Simulation summary

Calculations on Mg$_2$N$_2$Zn [Ibca] with r²SCAN yield a bulk modulus B$_0$ of 129 GPa.
Calculations on antifluorite diberyllium boride with AM05 yield a bulk modulus B$_0$ of 150 GPa. When it is measured, the bulk modulus is 124 GPa (298 K, adiabatic).
With r²SCAN, we obtain for CaGaIrLa [Amm2] a bulk modulus B$_0$ of 61 GPa.
Calculations on FeN (iron mononitride) [P4$_2$/mnm] with r²SCAN yield a bulk modulus B$_0$ of 162 GPa. In the lab, FeN (P63/mmc) shows a bulk modulus of 185 GPa (single crystal, single-crystal synchrotron XRD in a diamond anvil cell).
With MACE-MPA-0 (machine-learned potential), we obtain for AlO$_6$SbZn$_2$ [R3] (cell parameters taken from ScZn$_2$SbO$_6$) a bulk modulus B$_0$ of 117 GPa.
With optB86b-vdW, we obtain for rhombohedral arsenic a bulk modulus B$_0$ of 49 GPa. In the lab, it shows a bulk modulus of 41.2 GPa (single crystal, single-crystal X-ray diffraction in helium at room temperature).
Calculations on N$_3$Sc$_2$Zr [Immm] with SevenNet-l3i5 (machine-learned potential) yield a bulk modulus B$_0$ of 208 GPa.
Calculations on In3AlP4 [I-42m] with r2SCAN+rVV10 yield a bulk modulus B$_0$ of 76 GPa.
With r²SCAN, we obtain for Ir$_3$RhSi$_4$Y$_2$ [P$\bar{4}$m2] a bulk modulus B$_0$ of 182 GPa.
With r2SCAN+rVV10, we obtain for La3BiPO [P21/m] a bulk modulus B$_0$ of 55 GPa.
With GGA-PBEsol, we obtain for SnGe3S8 [P1] a bulk modulus B$_0$ of 19 GPa.
With r²SCAN, we obtain for AsFe$_2$P [Pmc2$_1$] a bulk modulus B$_0$ of 120 GPa.
With r²SCAN, we obtain for Ba$_2$HfO$_6$Pt [Fm$\bar{3}$m] a bulk modulus B$_0$ of 180 GPa.
With r²SCAN, we obtain for Ba$_4$Bi$_3$O$_{12}$Sr [Im$\bar{3}$m] a bulk modulus B$_0$ of 111 GPa.
Calculations on Co$_3$Sc$_2$Si [P6$_3$/mmc] with GGA-PBEsol yield a bulk modulus B$_0$ of 171 GPa.
Calculations on AlAuHf [F$\bar{4}$3m] with GGA-PBEsol yield a bulk modulus B$_0$ of 134 GPa.
Calculations on Na$_2$PbO$_2$ (sodium plumbite) [Pbcn] with r²SCAN yield a bulk modulus B$_0$ of 34 GPa.
Calculations on Co2Te3 [C2/m] with r2SCAN+rVV10 yield a bulk modulus B$_0$ of 67 GPa.
Calculations on Al$_2$CIn [P6$_3$/mmc] with r²SCAN yield a bulk modulus B$_0$ of 108 GPa.
Calculations on Hf$_2$InTc [P4/mmm] with r²SCAN yield a bulk modulus B$_0$ of 142 GPa.
With r²SCAN, we obtain for MgPtScZn [F$\bar{4}$3m] a bulk modulus B$_0$ of 106 GPa.
Calculations on Sc2Cu5Ga3 [R-3m] with r²SCAN yield a bulk modulus B$_0$ of 114 GPa.
With r²SCAN, we obtain for GeNdSc [I4/mmm] a bulk modulus B$_0$ of 71 GPa.
With r²SCAN, we obtain for WCo2Pt [P4/mmm] (remark: doubtful: a missing or small moment may come from starting with too little spin, or none) a bulk modulus B$_0$ of 304 GPa.